Computed values

LaRhGeF (P4/nmm) by r2SCAN meta-GGA => mean Bader atomic volume of lanthanum 20.3 Å3, mean Bader atomic volume of rhodium 18.6 Å3, mean Bader atomic volume of germanium 20.4 Å3, mean Bader atomic volume of fluorine 13.1 Å3
NbCoAl$_5$ (P4/mmm), neutral Al vacancy (V$_\text{Al}$) (12-fold site), 28-atom cell by r2SCAN meta-GGA => average outward breathing displacement of the defect's nearest neighbours -0.020 angstrom, displacement d$_{max}$ of the most displaced host atom 0.064 angstrom
Cu$_2$ZnNiTe$_4$ (I$\bar{4}$2m) by r2SCAN+rVV10 => Cu 3d partial density of states at the Fermi level per eV per Cu atom 0.32, Zn 3d partial density of states at the Fermi level per eV per Zn atom 0.017, Ni 3d partial density of states at the Fermi level per eV per Ni atom 1.17, Te 5s partial density of states at the Fermi level per eV per Te atom 0.017, Te 5p partial density of states at the Fermi level per eV per Te atom 0.74
CdGaAlSe$_3$S (P1) by r2SCAN+rVV10 => ΔE(VB1–VB2) 0.01 eV
CrAsTe (Pca2$_1$), at 600 K by r2SCAN meta-GGA => cubic force at classical thermal amplitudes (% of harmonic) 22, % of heat-carrying phonon scattering from 4ph processes 7, wave-like tunneling share of κ$_L$ in percent 2
RuCo2Ag (P3m1), at 9 GPa by r2SCAN meta-GGA => volume strain ε$_V$ -4.237 %
Cu$_{0.333}$Ni$_{0.667}$Nb$_2$O$_6$ (Pbcn), random alloy by r2SCAN+U (remark: The cell didn't keep the structure that is given, since the atoms of one kind of site moved 0.08 Å together, so its values are those of a distorted form) => E$_f$ -2.6 eV atom⁻¹
BiBrTe/SnS$_2$ vdW heterojunction by HSE06 with r2SCAN's spin-orbit shift => computed bandgap of the bottom layer 2.46 eV
Ba$_2$BiTaO$_6$ (C2/m), -1% uniaxial strain along [001] by DFT (PBEsol) => static dielectric constant 77
TaNi2Al (Fm-3m) by WC => V/N 13 A^3/atom
Nb3PdAu (I4mm) by r2SCAN meta-GGA => Bader partial charge averaged over Nb sites 0.52 e, Bader partial charge averaged over Pd sites -0.69 e, Bader partial charge averaged over Au sites -0.87 e
LaNiRh (Imma) by r2SCAN meta-GGA => mean Bader atomic volume of lanthanum 19.3 Å3, mean Bader atomic volume of nickel 14.2 Å3, mean Bader atomic volume of rhodium 18.6 Å3
LaTc$_2$Ge$_2$ (I4/mmm) by r2SCAN meta-GGA => E$_f$ -0.5 eV atom⁻¹
ZnTe(110)/InN(11$\bar{2}$0) by r2SCAN+rVV10 => separation work 1.00 J/m^2, d$_{min}$ (film–substrate) 1.91 angstrom, dipole-induced potential shift at the interface 0.0499 eV
BaCaTiF$_7$ (P2$_1$/c) by r2SCAN+U => energy above the hull (EAH) 25 meV atom⁻¹, mass density 4.10 g/cm³
LiSiBO$_4$ (I$\bar{4}$), holes by HSE06 with spin–orbit coupling => max. power factor/τ (T = 300 K) 29 ×10¹⁰ W/(m K² s), max. power factor/τ (T = 600 K) 43 ×10¹⁰ W/(m K² s), max. power factor/τ (T = 900 K) 42 ×10¹⁰ W/(m K² s)
Mg$_4$In$_7$Bi (C2/m) by r2SCAN meta-GGA => ρλ along the worst axis 17.6 ×10⁻¹⁶ Ω m²
Ni$_2$PdAl$_2$ (P4/mbm) by r2SCAN meta-GGA => closest Ni–Al contact distance 2.38 angstrom, d$_{NN}$(Pd–Pd) 2.68 angstrom
CdBeS2 (I-42d), Cd vacancy by HSE06 hybrid DFT => charge-state transition level (2+/0) referenced to the VBM 0.73 eV, charge-state transition level (2+/0) under the CBM 2.80 eV, charge-state transition level (0/2-) referenced to the VBM 1.26 eV, charge-state transition level (0/2-) under the CBM 2.26 eV
HfZr$_2$Ag (P4/mmm) by vdW-DF-cx (remark: doubtful: it includes the strain energy of another functional's geometry) => E$_f$ -0.1 eV atom⁻¹
Ba$_2$Cu$_3$Ga (Pmm2) by r2SCAN meta-GGA => mass density 5.819 g/cm³, mean NN distance 2.804 angstrom, a-axis lattice constant 4.470 angstrom, lattice parameter b 4.519 angstrom, lattice constant c 7.559 angstrom, average Cu-site bond length (3 nearest neighbors) 2.558 angstrom
L12 Ni$_3$Pt (Pm$\bar{3}$m) by BLYP (remark: doubtful) => mean magnitude of the group velocity on the Fermi surface 2.403 10⁵ m/s
LaNiSb (F$\bar{4}$3m) by r2SCAN meta-GGA => E$_f$ -1.0 eV atom⁻¹
CaZn$_3$O$_4$ (Cm) by r2SCAN meta-GGA => E$_f$ -1.9 eV atom⁻¹
BaZnOS (P3m1) by PET-MAD-S 1.6 (machine-learned potential) => V/N 21 A^3/atom [expt.: BaZnOS (Cmcm): volume = 19.47 Å³/atom (240 K, diffraction)]
CaAg(001)/SrTiN$_2$(001) by r2SCAN+rVV10 (remark: this method failed a lab check: work of separation) => separation work 0.93 J/m^2
Li$_3$NbO$_4$ (I$\bar{4}$3m), gap: G0W0 by derived from the Bethe-Salpeter equation (on r2SCAN's bands, from G0W0's gap), with any spin-orbit correction => spin-orbit-corrected transition energy of the lowest dipole-allowed exciton 5.47 eV
BaSbO2Cl (Cmcm), Sb on Ba's site, in the growth that favours it most by r2SCAN with HSE06 band edges (remark: further charges may be stable) => E$_f$(q = -1, E$_F$ = E$_{VBM}$) 4.54 eV, E$_f$(q = -2, E$_F$ = E$_{VBM}$) 7.87 eV, E$_f$(q = -3, E$_F$ = E$_{VBM}$) 10.93 eV
HfTiSi (Ima2) by HSE06 hybrid DFT => electronic DOS in a window of about ±0.2 eV centered on the Fermi energy 0.342 states/eV per atom
Na$_4$FeO$_4$ (P$\bar{1}$) by HSE06 hybrid DFT => computed band-gap energy 2.5 eV
LaAgSb$_2$ (P4/nmm) by HSE06, corrected for spin-orbit coupling => E$_f$ -0.9 eV atom⁻¹
NbNi$_3$Se$_4$ (P$\bar{4}$3m) by r2SCAN meta-GGA => elastic constant C$_{11}$ 86.3 GPa, elastic constant C$_{12}$ 23.1 GPa, elastic constant C$_{44}$ 14.1 GPa